Simulation summary

Compound  Space group  Functional  Result  measured
spinel CdCr2S4  Fd-3m  SCAN  lattice constant a 10.265 Å  a = 10.217 Å (diffraction)
Fd-3m LuRh2(111) on R-3m Ti5Al2C3(0001)  -  r2SCAN+rVV10  work of separation 5.28 J/m²; shortest distance across 2.62 Å; contact potential 0.41 eV  -